Values from experiment

- NaReO4 (scheelite type, I41/a, Z = 4): volume of the conventional unit cell (experimental) 336.7 Å³, or 14.03 Å³ per atom
- Nb3Ga (A15, Pm-3n, Z = 2): volume of the conventional unit cell (experimental) 138.7 Å³, or 17.33 Å³ per atom
- ReH12C4O (C2/c, 72 atoms per cell, 150 K, diffraction): volume of the conventional unit cell (experimental) 660.6 Å³, or 9.17 Å³ per atom
- Cr5Si3 (I4/mcm, Z = 4, diffraction): volume of the conventional unit cell (experimental) 389.8 Å³, or 12.18 Å³ per atom